Experimentally, GaS (P63/mmc) has a smallest direct gap of 3.05 eV. Calculations on beta-GaS (space group P63/mmc) with HSE06 yield a calculated least direct gap of 2.71 eV.
Calculations on CB electrons in alpha-Mg3Bi2 (space group P-3m1, trigonal) with HSE06+SOC yield a Seebeck coefficient at 600 K (doping 1e+18 per cm³) of -60 μV/K, a Seebeck coefficient at 600 K (doping 1e+19 per cm³) of -60 μV/K, a Seebeck coefficient at 600 K (doping 1e+20 per cm³) of -65 μV/K and a Seebeck coefficient at 600 K (doping 1e+21 per cm³) of -55 μV/K.
With r2SCAN with HSE06 band edges, we obtain for an O atom occupying a N lattice site in SrBe2N2 (space group I4/mcm, tetragonal) (defect formation energy minimized over growth conditions) (remark: further charges may be stable) a formation energy with Fermi level at valence band top (charge +1) of -2.05 eV.
Calculations on LiGd(CN2)2 (space group P21/m, monoclinic) with r²SCAN yield a volume of 11.7 Å³/atom.
With r²SCAN, we obtain for VRuP (space group Pnma, orthorhombic) a formation energy of -0.80 eV/atom.
With r²SCAN, we obtain for Fe2Pt9Ag (space group P4/mmm, tetragonal) a sizes of spin moments (with spin-orbit coupling, Fe) of 3.55 μB and a net spin moment (with spin-orbit coupling) of 9.42 μB per formula unit.
With r2SCAN+SOC, we obtain for Fe5Co4 (space group I4/mmm, tetragonal) an orbital moments (spins along c, Co) of 0.066 μB and an orbital moments (spins along a, Co) of 0.064 μB.
With r²SCAN, we obtain for Ba2Ru3O8 (space group C2/m) a formation energy of -1.78 eV/atom.
With HSE06, we obtain for Li6FeCl8 (space group I4/mmm) a calculated least direct gap of 3.93 eV.
With r²SCAN, we obtain for Ni2TiSn (space group P63/mmc, hexagonal) an electrons per atom (filled shells, Sn 5p) of 3.2 and a band centre from the Fermi level (filled shells, Sn 5p) of -3.85 eV.
With r2SCAN+rVV10 with HSE06 band edges, we obtain for the body-centered tetragonal In(110)/tetragonal InGaP2(100) [zincblende (110)] interface (remark: this method failed a lab check: a barrier's change between two metals on one substrate) an electron barrier of 1.00 eV and a hole barrier of 0.79 eV.
With r²SCAN, we obtain for ZnRh2O4 (space group Fd-3m, cubic) a highest NQR line (O) of 0.158 MHz.
Calculations on the rhombohedral LaAlO3(11-20)/cubic InAs(110) heterojunction with r2SCAN+rVV10 with HSE06 band edges yield a valence offset (film less substrate) of -2.92 eV and a conduction offset (film less substrate) of 2.03 eV.
Calculations on BaGa2As2 (space group P21/c, monoclinic) with a fit to the RPA's screening (on r2SCAN's bands) yield an inverse range of the screening of 1.19 Å⁻¹.
With PBEsol+DMFT, we obtain for Fe6GaGe (space group P-6m2, hexagonal) a largest lasting moment of a d shell in the paramagnet of 1.638 μB, a largest instantaneous moment of a d shell of 2.268 μB and a mass enhancement of the quasiparticles of 4.216.
Calculations on Al5As2Bi3 (space group R3m, rhombohedral) with PET-OMat-S (machine-learned potential) yield an elastic constant C44 of 24.84 GPa, a Poisson's ratio (Hill average) of 0.261, a longitudinal speed of sound in a polycrystal of 3.987 km/s, a transverse speed of sound in a polycrystal of 2.267 km/s and an elastic Debye temperature of 243.3 K.